DFT results

r2SCAN+U predicts that SnFeF6 [C2/m] has a volume per atom of 15.7 Å³ per atom. In experiments on SnFeF6 (R-3), the volume is 14.09 Å³/atom (diffraction).

PBEsol gives ordered Hf0.5Zr0.5O2 [Pmn2_1] (+3% axial strain in the [100] direction) a volume per atom of 10.0 Å³ per atom.

r2SCAN+rVV10 predicts that Bi4YLa2Ca [P2/m] has a volume per atom of 34.4 Å³ per atom.

r2SCAN gives Pd3Mg2Sc3 [Immm] a volume per atom of 18.9 Å³ per atom.

r2SCAN+D3 predicts that eta-Sn4Au [Ccce] has a volume per atom of 25.0 Å³ per atom. In experiments on Sn4Au (Aea2), the volume is 24.84 Å³/atom (diffraction).

PBEsol predicts that K2PdO2 [Immm] has a volume per atom of 15.9 Å³ per atom.

SevenNet-0 (machine-learned potential) gives AuPtNb10 [P-1] a volume per atom of 18.1 Å³ per atom.

r2SCAN+U gives WTa3Ba2O12 [R-3m] a volume per atom of 15.6 Å³ per atom.

MACE-MPA-0 (machine-learned potential) gives Na2Ge2O5 [C2/m] a volume per atom of 13.7 Å³ per atom.

r2SCAN+rVV10 predicts that Mo5Bi2O18 [C2] has a volume per atom of 15.5 Å³ per atom.

PBEsol predicts that Sc6SiGe2Se3 [C2/m] has a volume per atom of 20.0 Å³ per atom.

rMS-RPBEl gives BiLaLi2Te4 [P2/m] a volume per atom of 31.2 Å³ per atom.

PET-OMat-S (machine-learned potential) gives ScNaTe2 [R-3m] a volume per atom of 29.4 Å³ per atom.

rVV10 gives C14N2H6SeS [P1] (at 1.5 GPa) a volume per atom of 10.4 Å³ per atom.

r2SCAN+rVV10 predicts that C13H13NO3S [P-1] has a volume per atom of 9.4 Å³ per atom.

r2SCAN predicts that Ag3Cu2 [P4/nmm] has a volume per atom of 15.0 Å³ per atom.

r2SCAN gives Ti3Al4 [I4/mmm] a volume per atom of 16.1 Å³ per atom.

r2SCAN+rVV10 predicts that ThLiKTe3 [Cmcm] has a volume per atom of 34.0 Å³ per atom.

r2SCAN predicts that monoclinic Cr3S4 has a volume per atom of 16.7 Å³ per atom. Experimentally, it has a volume of 15.71 Å³/atom (diffraction).

MACE-MPA-0 (machine-learned potential) gives VZr3CN [Imm2] a volume per atom of 15.4 Å³ per atom.

r2SCAN+D3(BJ) gives ScInB2N4 [I-42m] a volume per atom of 9.6 Å³ per atom.

revM06 predicts that Ca3ZnN2O [P4/mmm] has a volume per atom of 15.6 Å³ per atom.

r2SCAN predicts that SrMg2ZnSn [I4mm] has a volume per atom of 25.8 Å³ per atom.

r2SCAN predicts that Pd3Ge4 [R-3m] has a volume per atom of 17.4 Å³ per atom.